{"compound": "Y6NiI10", "space_group": "P-1, No. 2", "method": "HSE06", "a-axis lattice constant [angstrom]": 7.680, "b [angstrom]": 9.616, "c-axis length [angstrom]": 9.642, "observed": "a = 7.57 Å (single crystal, 293 K, single-crystal X-ray diffraction, on the paper's own axes)"}
{"compound": "C12H4Cl4S4", "space_group": "P21/c, No. 14", "system": "at 2 GPa", "method": "r2SCAN+D3(BJ)", "a-axis lattice constant [angstrom]": 3.856, "b [angstrom]": 13.61, "c-axis length [angstrom]": 12.04, "volumetric mass density [g/cc]": 2.202, "mean NN distance [angstrom]": 1.405, "shortest bond length from C to its first coordination sphere [angstrom]": 1.079, "observed": "C12H4Cl4S4 (P21/c): a = 4.289, b = 13.968, c = 11.991 Å (single crystal, 123.1 K, single-crystal X-ray diffraction, on the paper's own axes)"}